Calculated properties

| formula | space group | case | experiment | method | remark | result |
|---|---|---|---|---|---|---|
| Pt (platinum) | I4/mmm | - | Pt (phase not stated): band gap = 0 eV (a metal, no gap) | DFT-r2SCAN | - | calculated band gap including spin-orbit coupling 0.00 eV |
| YZr2Se | P4/nmm | - | - | DFT-r2SCAN | - | shear elastic modulus 42 GPa; E-modulus 108 GPa |
| AlAs2PSb2 | P3m1 | external pressure of 3 GPa | - | DFT (LDA) | - | calculated energy gap 0.0 eV |
| KY(CO3)2 (potassium yttrium carbonate) | C2/c | - | - | DFT-r2SCAN | - | CBM effective mass 1.30 m0 |
| AuIrZn2 | Cmmm | - | - | DFT-r2SCAN | - | CIE 1976 lightness 80; a* 0.00; CIELAB b* 7; chroma in the CIE L*a*b* colour space 7 |
| SiGe | P3m1 | +4.5% biaxial strain in the (0001) plane, other dimensions held | Si0.5Ge0.5 (diamond-type random alloy, Fd-3m): highest zone-centre phonon = 490 cm⁻¹ (film, 300 K, Raman scattering) | PET-MAD-S 1.6 (machine-learned potential) | without LO-TO splitting | maximum zone-center phonon frequency (no LO-TO splitting) 392 cm⁻¹ |
| AcOBr (actinium oxybromide) | P4/nmm | - | - | r2SCAN+rVV10 | - | formation enthalpy -3.4 eV atom⁻¹ |
| AsBa2MgSb | Cmc2_1 | - | - | r2SCAN+rVV10 | - | second-order elastic constant C44 19.5 GPa; second-order elastic constant C55 27.1 GPa; second-order elastic constant C66 24.6 GPa |